Calculated properties

triclinic Hg2OS in P1 was studied in r2SCAN+rVV10, where its density equals 8.86 g/cm³, its energy above competing phases equals 16 meV/atom, its cohesive energy equals 2.40 eV/atom and its states at Fermi level equals 0.02 per eV per atom. akimotoite (MgO3Si) in R-3 was studied in r2SCAN, where its rms displacement along one axis at 0 K (Mg) equals 0.047 Å, its rms displacement along one axis at 0 K (Si) equals 0.038 Å and its rms displacement along one axis at 0 K (O) equals 0.048 Å. trigonal CGaTiV in P-3m1 was studied in r2SCAN, where its shear modulus equals 129 GPa, its Young's modulus equals 309 GPa, its Poisson ratio equals 0.20, its density equals 5.92 g/cm³, its hydrostatic bulk modulus equals 169 GPa and its universal anisotropy index equals 0.01. Within r2SCAN, orthorhombic NaO6SbTe in Imma is found to have a shear modulus of 89 GPa and a Young's modulus of 217 GPa. BeB2C2 in Pmmn was studied in r2SCAN, where its mean electron mass equals 0.20 electron masses. Within r2SCAN+rVV10, Rb2CeI6 in P21/c is found to have a mean Bader basin volume (Rb) of 30.0 Å³, a mean Bader basin volume (Ce) of 20.2 Å³ and a mean Bader basin volume (I) of 53.0 Å³. Within HSE06, triclinic CdP3SbSi2Zn in P1 is found to have a lowest optical phonon at the zone centre (negative if imaginary) of 71.43 cm⁻¹. Within PET-OMat-S (machine-learned potential), Ca4ZnCdAs4 in Cm is found to have an energy of formation of -0.95 eV per atom. Within rev-vdW-DF2, monoclinic Ag2BaHfS2Se2 in C2 is found to have an energy of mixing from BaAg2HfSe4 and BaAg2HfS4 in the I222 structure of 3.438 meV/atom. Within r2SCAN, tetragonal FeGa3Pd12 in P4/mmm is found to have an electrons per atom (filled shells, Fe 3d) of 6.3, a band centre from the Fermi level (filled shells, Fe 3d) of -4.03 eV, an electrons per atom (filled shells, Pd 4d) of 9.3, a band centre from the Fermi level (filled shells, Pd 4d) of -2.77 eV, an electrons per atom (filled shells, Ga 4s) of 1.2 and a band centre from the Fermi level (filled shells, Ga 4s) of -6.46 eV. TiSe in Pnma was studied in r2SCAN, where its vibrational free energy (50 K) equals 36 meV/atom, its vibrational free energy (100 K) equals 33 meV/atom, its vibrational free energy (200 K) equals 18 meV/atom, its vibrational free energy (298 K) equals -7 meV/atom, its vibrational free energy (600 K) equals -127 meV/atom and its vibrational free energy (1000 K) equals -346 meV/atom. Within r2SCAN, monoclinic Sr3Zn5 in C2/m is found to have a resistivity times mean free path along worst axis of 33.7 ×10⁻¹⁶ Ω m². H vacancy in BaHI3O9 in P21/c (in equilibrium with the phases into which the crystal would decompose) was studied in r2SCAN with HSE06 band edges, where its formation energy with Fermi level at valence band top (charge 0) equals 0.78 eV and its formation energy with Fermi level at valence band top (charge -1) equals 2.20 eV. TbPdAl in Pnma was studied in r2SCAN, where its bulk modulus equals 104 GPa. triclinic C16H17IO3 in P-1 was studied in r2SCAN+rVV10, where its nearest neighbours (C–H) equals 1.08 Å, its nearest neighbours (C–O) equals 1.21 Å, its nearest neighbours (C–C) equals 1.33 Å and its nearest neighbours (C–I) equals 2.08 Å. Fe2Co2Ni3 in Cmmm was studied in r2SCAN+rVV10, where its density of states within about 0.2 eV of the Fermi level equals 0.499 states/eV per atom, its spin polarisation near the Fermi level equals -41.34 % and its largest spin moment on one atom equals 2.972 μB. Within r2SCAN, NaTiO(PO4) in Pna21 is found to have a mean Bader basin volume (Na) of 9.8 Å³, a mean Bader basin volume (Ti) of 6.9 Å³, a mean Bader basin volume (P) of 2.7 Å³ and a mean Bader basin volume (O) of 15.9 Å³. Within HSE06+D3, of the electrons alone, at long wavelengths, rhombohedral MoSe2 in R3m is found to have a birefringence of 1.115 and a refractive index of 3.678. When MoSe2 (2H, P63/mmc) is measured, the refractive index is 3.26 (at 400 nm, Kramers-Kronig reflectivity). When MoSe2 (layered, uniaxial, P63/mmc) is measured, the size of the birefringence is 1.44 (at 1550 nm, optically negative, spectroscopic ellipsometry). Within r2SCAN, orthorhombic AlPd2(100) surface in Pnma (film thickness 8.1 Å) is found to have a mean distance to the nearest neighbour of 2.549 Å, a distance between the film's outermost nuclei of 7.347 Å and a shortest distance between two atoms of 2.506 Å. Within r2SCAN, orthorhombic FeHfS3Tl in Cmcm is found to have a quadrupole coupling size (Hf) of 425 MHz and a highest NQR line (Hf) of 85.0 MHz. Within r2SCAN, Sc4Sb2AsP in P2/m is found to have a nearest neighbours (Sc–P) of 2.71 Å, a nearest neighbours (Sc–As) of 2.74 Å and a nearest neighbours (Sc–Sb) of 2.90 Å. cubic HLaO(110) surface in F-43m (film thickness 11.9 Å) was studied in PBEsol, where its surface ionization energy equals 4.29 eV. Within r2SCAN, tetragonal BiCa5Pd2 in I4/mcm is found to have a permittivity at 633 nm (ε1) of 0.40 and a permittivity at 633 nm (ε2) of 10. Within r2SCAN+rVV10, RbHg2F8 in C2/m is found to have a nearest neighbours (Hg–F) of 1.96 Å and a nearest neighbours (Rb–F) of 2.74 Å. The (301) surface of Ta2CoB2 in P4/mbm was studied in r2SCAN, where its work function equals 4.45 eV. tetragonal AgLaOS in P4bm was studied in r2SCAN shifted to the HSE06 gap, where its refractive index at long wavelengths equals 2.45, its electronic permittivity equals 6.02, its refractive index at 589 nm equals 2.60, its birefringence at long wavelengths equals 0.014, its birefringence at 589 nm equals 0.019 and its onset of direct absorption at 1 per μm equals 2.76 eV. Within r2SCAN with HSE06 band edges, the point defect C_O in monoclinic O4ScY in Cm (site 2a: 0.78 0 0.66) is found to have a unpaired electrons (charge +2) of 0.00, a unpaired electrons (charge 0) of 2, a unpaired electrons (charge -1) of 1 and a unpaired electrons (charge -2) of 0.00. HgZnBe2Te4 in I-4 was studied in HSE06, where its complexity factor of the holes in HSE06 equals 0.9, its hole mass in HSE06, in the lightest direction equals 0.43 mₑ, its hole mass in HSE06, in the heaviest direction equals 0.46 mₑ, its least vertical distance from the holes' band to the next, near its edge, in HSE06 equals 0.04 eV, its assured complexity factor of the holes in HSE06 equals 0.9 and its assured density-of-states mass of the holes in HSE06 equals 0.42 mₑ. Within PBEsol, cubic MoO4Sn in P2_13 (biaxially strained by +1.5% in the (001) plane) is found to have a static permittivity of 19.9. Within r2SCAN, tetragonal AlFe in P4/mmm is found to have a net moment of 0.00 μB per atom. hexagonal GePtZn2 in P6_3/mmc was studied in r2SCAN, where its volume equals 15.9 Å³ per atom. Within r2SCAN, triclinic Ag8Al2In in P-1 is found to have a resistivity times mean free path along worst axis of 16.1 ×10⁻¹⁶ Ω m².